Computed values

HSE06 hybrid DFT run on MnIn₂₄Si₁₁S₃₆ [P1] finished: theoretical direct gap Eg^dir = 1.33 eV
HSE06 hybrid DFT run on Li4AgBr5 [P3m1] finished: theoretical direct gap Eg^dir = 3.46 eV, theoretical SOC-corrected band gap = 3.39 eV
HSE06 hybrid DFT run on MgMn₄O₈ [Pm] finished: theoretical direct gap Eg^dir = 2.71 eV
HSE06 hybrid DFT run on rhombohedral BiI₃ [R3̄], lattice parameters and atomic positions from r2SCAN+rVV10 finished: theoretical direct gap Eg^dir = 3.09 eV; vs measured: smallest direct gap 1.96 eV (single crystal, spectroscopic ellipsometry)
HSE06 hybrid DFT run on CaTeF₆ [Fm3̄m] finished: theoretical direct gap Eg^dir = 5.75 eV
HSE06 hybrid DFT run on Li₂BaBr₄ [I4̄2d] finished: theoretical direct gap Eg^dir = 5.77 eV, theoretical SOC-corrected band gap = 5.64 eV, theoretical minimum direct band gap with spin-orbit coupling = 5.64 eV
HSE06 hybrid DFT run on Pb₂Mg(BO₃)₂ [C2/m] finished: theoretical direct gap Eg^dir = 4.13 eV, theoretical SOC-corrected band gap = 3.38 eV, theoretical minimum direct band gap with spin-orbit coupling = 3.79 eV
HSE06 hybrid DFT run on AmMoN3 [C2/c] finished: theoretical direct gap Eg^dir = 1.60 eV
DFT-LDA run on sursassite Mn₂Al₃Si₃O₁₁(OH)₃ finished: theoretical direct gap Eg^dir = 2.01 eV
HSE06 hybrid DFT run on GaTeSe2 [P1] finished: theoretical direct gap Eg^dir = 1.65 eV, theoretical SOC-corrected band gap = 1.41 eV, theoretical minimum direct band gap with spin-orbit coupling = 1.67 eV
HSE06 hybrid DFT run on BaIn₂O₄ [Pnma] finished: theoretical direct gap Eg^dir = 3.49 eV, theoretical SOC-corrected band gap = 3.36 eV; vs measured: BaIn2O4 (monoclinic, P21/c): band gap 2.8 eV (powder, diffuse reflectance)
HSE06 hybrid DFT run on MnZrO₃ [R3c] finished: theoretical direct gap Eg^dir = 4.56 eV
GW (G0W0@r2SCAN) run on monoclinic ZrMo₂O₈ [C2/c] finished: theoretical direct gap Eg^dir = 4.88 eV, Z(VBM) = 0.75, CBM quasiparticle weight Z = 0.78, theoretical SOC-corrected band gap = 4.76 eV, theoretical minimum direct band gap with spin-orbit coupling = 4.88 eV
r2SCAN meta-GGA run on KAl2SbO6 [Cmcm] finished: theoretical direct gap Eg^dir = 5.12 eV
HSE06 hybrid DFT run on Al₂SiTe [P4̄m2] finished: theoretical direct gap Eg^dir = 1.83 eV
r2SCANh run on HgAs2S4 [C2] finished: theoretical direct gap Eg^dir = 2.72 eV, theoretical SOC-corrected band gap = 2.59 eV, crystal density = 4.32 g/cm³, decomposition energy (negative if stable) = 33 meV atom⁻¹
HSE06 hybrid DFT run on PaI₄Cl [I4/m] finished: theoretical direct gap Eg^dir = 2.43 eV, theoretical SOC-corrected band gap = 2.00 eV, theoretical minimum direct band gap with spin-orbit coupling = 2.08 eV
HSE06 hybrid DFT run on MgTeO₃ [Pnma] finished: theoretical direct gap Eg^dir = 4.79 eV, theoretical SOC-corrected band gap = 4.72 eV, theoretical minimum direct band gap with spin-orbit coupling = 4.76 eV
HSE06 hybrid DFT run on AgTiF6 [C2/m] finished: theoretical direct gap Eg^dir = 3.14 eV
GW (G0W0@r2SCAN) run on rutile MgF₂ finished: theoretical direct gap Eg^dir = 12.57 eV, Z(VBM) = 0.83, CBM quasiparticle weight Z = 0.90; vs measured: band gap 12.4 eV (reflectance)
HSE06 hybrid DFT run on Na₂PuCl₅ [Cmcm] finished: theoretical direct gap Eg^dir = 3.60 eV
HSE06 hybrid DFT run on PdGeO4 [P2/m] finished: theoretical direct gap Eg^dir = 1.39 eV
HSE06 hybrid DFT run on CuP₃O₉ [P2₁2₁2₁] finished: theoretical direct gap Eg^dir = 2.31 eV
HSE06 hybrid DFT run on C₆H₈CaO₇ [C2/m] finished: theoretical direct gap Eg^dir = 2.31 eV, theoretical SOC-corrected band gap = 2.31 eV
HSE06 hybrid DFT run on Ag₂CdGeTe₄ [I4̄2m] finished: theoretical direct gap Eg^dir = 0.52 eV
GW (G0W0@r2SCAN) run on Sr₃YRhO₆ [R3̄c] finished: theoretical direct gap Eg^dir = 4.31 eV, Z(VBM) = 0.75, CBM quasiparticle weight Z = 0.77, theoretical SOC-corrected band gap = 4.25 eV, theoretical minimum direct band gap with spin-orbit coupling = 4.30 eV
HSE06 hybrid DFT run on C₇H₃N₂O₆Rb [C2/c] finished: theoretical direct gap Eg^dir = 3.27 eV, theoretical SOC-corrected band gap = 3.27 eV
HSE06 hybrid DFT run on Rb₂SiSe₃ [C2/m] finished: theoretical direct gap Eg^dir = 3.04 eV, theoretical SOC-corrected band gap = 2.92 eV
HSE06 hybrid DFT run on ordered Ge₀.₅Si₀.₅S₂ [I4̄] finished: theoretical direct gap Eg^dir = 3.80 eV, theoretical SOC-corrected band gap = 3.58 eV
HSE06 hybrid DFT run on Li₃Co₃(PO₄)₄ [P1] finished: theoretical direct gap Eg^dir = 2.50 eV
HSE06 hybrid DFT run on CH₇N₉ [P2₁/c] finished: theoretical direct gap Eg^dir = 6.22 eV, theoretical SOC-corrected band gap = 6.22 eV
HSE06 hybrid DFT run on Ra2CdOsO6 [Fm-3m] finished: theoretical direct gap Eg^dir = 1.08 eV